Simulation summary

crystal, symmetry, case, measured, method, remark, result
Sc8CoPt2, C2/m, -, -, r2SCAN, -, d ln μ/d ln V of the magnetic moment μ 4.10; bulk modulus under hydrostatic loading 81.2 GPa
P42/mnm SnO2(100) on Pmc21 ScAlN2(010) [wurtzite (10-10)], -, -, -, r²SCAN+rVV10, -, work of separation 3.08 J m⁻²; shortest film–substrate distance 2.16 angstrom; interface dipole Δ 3.20 eV
LaY5In3, P63/mcm, -, -, r2SCAN, -, elastic modulus c11 94.2 GPa; elastic modulus c12 50.5 GPa; elastic modulus c13 24.2 GPa; elastic modulus c33 95.2 GPa; elastic modulus c44 37.1 GPa
Ce2UTaN4, P2/m, -, -, r2SCAN, -, "unsigned on-site spin magnetic moment (U, w/ SOC) 0.69 μ_B; net spin moment μ_S from a spin-orbit calculation 0.59 μB per formula unit"
hexagonal Ti2AlC(0001)/rhombohedral sodium nitrate (11-20) interface, -, -, -, r²SCAN+rVV10, this method failed a lab check: work of separation, work of separation 7.76 J m⁻²
Zr2TiPt4Sb4, I-42m, -, -, r2SCAN, -, mean net atomic charge of Zr from Bader analysis 1.75 e; mean net atomic charge of Ti from Bader analysis 1.58 e; mean net atomic charge of Pt from Bader analysis -1.41 e; mean net atomic charge of Sb from Bader analysis 0.14 e
MgS2Br4, P21212, -, -, r²SCAN+rVV10, -, E_form -0.70 eV per atom
cubic LaMg(110)/tetragonal bismuth oxytelluride (103) interface, -, -, -, r²SCAN+rVV10, -, shortest film–substrate distance 2.00 angstrom
SmPdSb2, P4/nmm, -, -, r2SCAN, 4f levels left out, calculated energy band gap 0.00 eV
Re5Al8, I4/mmm, -, -, r2SCAN, -, calculated energy band gap 0.00 eV
SiO2, P6322, "+2.4% uniaxial deformation along [0001], cell otherwise fixed", "unstrained SiO2 (P42/mnm): optical gap 8.75 eV (single crystal, 290 K, optical absorption threshold)", HSE06, -, "calculated minimum direct energy gap 7.265 eV; E(ε) − E(0) 7.031 meV atom⁻¹; uniaxial stress (+ tensile, − compressive) 5.888 GPa"
NaSrCaGeN3, C2/m, -, -, r²SCANh, -, E_form -0.70 eV per atom
BaGe(BO3)2, R-3, -, -, HSE06, -, calculated minimum direct band gap 6.39 eV; calculated SOC-corrected band gap 6.14 eV
Ti4GeN2, Cmcm, -, -, r2SCAN, -, elastic modulus c11 325 GPa; elastic modulus c12 146 GPa; elastic modulus c13 137 GPa; elastic modulus c22 295 GPa; elastic modulus c23 143 GPa; elastic modulus c33 342 GPa
Ca2MgBi2, Cmc21, -, -, r²SCAN+rVV10, -, mean net atomic charge of Ca from Bader analysis 1.40 e; mean net atomic charge of Mg from Bader analysis 1.48 e; mean net atomic charge of Bi from Bader analysis -2.14 e
Ag31Au(SO4)8Te8, R3, -, -, HSEsol, -, calculated energy band gap 1.62 eV